Au$_2$AgSr$_3$ [Cmmm, No. 65]
functional: DFT (r2SCAN)
volume: 28.1 Å³ per atom

Pd3AuZn6 [P21/m]
functional: DFT (r2SCAN)
volume: 14.3 Å³ per atom

Ru$_2$SrGe$_2$ [I4/mmm, No. 139]
functional: optPBE-vdW
volume: 19.7 Å³ per atom

Ga$_3$Cu$_{12}$Rh [P4/mmm, No. 123]
functional: DFT (r2SCAN)
volume: 12.1 Å³ per atom

ZnSr$_2$PoO$_6$ [C2/m, No. 12]
functional: DFT (r2SCAN)
volume: 13.4 Å³ per atom

Al$_3$FeMn$_2$ [P4/mmm, No. 123]
functional: DFT (r2SCAN)
volume: 13.3 Å³ per atom

GaInCu$_2$Te$_4$ [I$\bar{4}$, No. 82], (110) biaxial strain, ε = +0.75%
functional: hybrid DFT (HSE06)
volume: 29.4 Å³ per atom

Bi4Sb4Te9 [R-3m], random alloy
functional: r2SCAN+rVV10
volume: 33.8 Å³ per atom

Sn$_2$GeSeTe$_2$ [P3m1, No. 156], (0001) biaxial strain, ε = -2%
functional: DFT (r2SCAN)
volume: 29.3 Å³ per atom

ScCuS$_2$ [I$\bar{4}$2d, No. 122]
functional: PET-OMAD-S+D3(BJ) (machine-learned potential)
volume: 19.6 Å³ per atom
measured: ScCuS2 (P3m1): volume = 18.40 Å³/atom (diffraction)

AgNa$_3$K$_4$O$_4$ [I$\bar{4}$2m, No. 121]
functional: DFT (r2SCAN)
volume: 16.5 Å³ per atom

BeMn$_2$B$_7$ [Pm, No. 6]
functional: DFT (r2SCAN)
volume: 7.4 Å³ per atom